First-principles data

compound, space group, system, method, V/N [Å3/atom], observed
Zn₂Hg₄Se₅Te, #156, -, SG4, 27.6, -
HfTi2V6Mn3, Immm, -3.6% biaxial strain in the (001) plane, DFT-PBEsol, 12.7, -
K2CuIn3Se6, C2/c, -, LAK, 30.4, "volume 28.88 Å³/atom (293 K, diffraction)"
Ta₂CN, #164, -, DFT-PBEsol, 11.1, -
La₆Co₂Ag, #71, -, DFT-r2SCAN, 28.4, -
A15 V3Au, Pm-3n, +0.5% uniaxial strain along [001], DFT-PBEsol, 13.9, unstrained V3Au (Pm-3m): volume 15.57 Å³/atom (diffraction)
AtIBr₂, #36, -, HSE06+D3(BJ), 38.7, -
HfNi4Al, F-43m, -, DFT-r2SCAN, 12.6, -
Li2ZnF4, P4122, -, DFT-r2SCAN, 10.2, -
TaRu₃Si₂, #123, -, MACE-MPA-0 (machine-learned potential), 13.8, -
Rb₂HgSnTe₄, #121, -, r2SCAN+rVV10, 35.8, "volume 35.31 Å³/atom (100 K, diffraction)"
LuNiC₂, #129, -, PET-OMat-S (machine-learned potential), 11.0, -